DFT results

orthorhombic Zr$_{2}$HfY (space group Pmm2) by TPSS -> density of states within about 0.4 eV of the Fermi level 1.062 states/eV per atom
Al (space group Fm-3m) by PBE -> density of states within about 0.4 eV of the Fermi level 0.423 states/eV per atom, Drude plasma energy (mean over directions) 12.48 eV, resistivity times mean free path, ρλ (mean over directions) 4.998 10⁻¹⁶ Ω m² [measured: plasma energy 14.9 eV, product of resistivity and mean free path 7.6 10⁻¹⁶ Ω m² (single crystal, by Fuchs' model, residual resistivity against thickness)]
TiN by LDA -> density of states within about 0.4 eV of the Fermi level 0.404 states/eV per atom
HfWO4 (space group Pmn21), -1.2% biaxial strain in the (001) plane by PBE -> density of states within about 0.4 eV of the Fermi level 0.329 states/eV per atom, energy relative to the unstrained cell 2.713 meV/atom, mean in-plane stress, positive in tension -3.071 GPa
cubic Nb$_{3}$Ta (space group Fm$\bar{3}$m) by PBE -> density of states within about 0.4 eV of the Fermi level 1.317 states/eV per atom
α-Ta$_{2}$C (space group P$\bar{3}$m1) by AM05 -> density of states within about 0.4 eV of the Fermi level 0.286 states/eV per atom, Drude plasma energy (mean over directions) 3.619 eV, Drude plasma energy (in the basal plane) 3.496 eV, Drude plasma energy (along c) 3.852 eV, resistivity times mean free path, ρλ (mean over directions) 22.68 10⁻¹⁶ Ω m², resistivity times mean free path, ρλ (in the basal plane) 24.18 10⁻¹⁶ Ω m²
monoclinic Nb$_{2}$TaN$_{3}$ (space group Cm) by r2SCAN -> density of states within about 0.4 eV of the Fermi level 0.080 states/eV per atom
trigonal Hf$_{2}$SSe$_{2}$Te (space group P3m1), +1.2% biaxial strain in the (0001) plane, indexed on the ordered cell by PBE -> density of states within about 0.4 eV of the Fermi level 0.159 states/eV per atom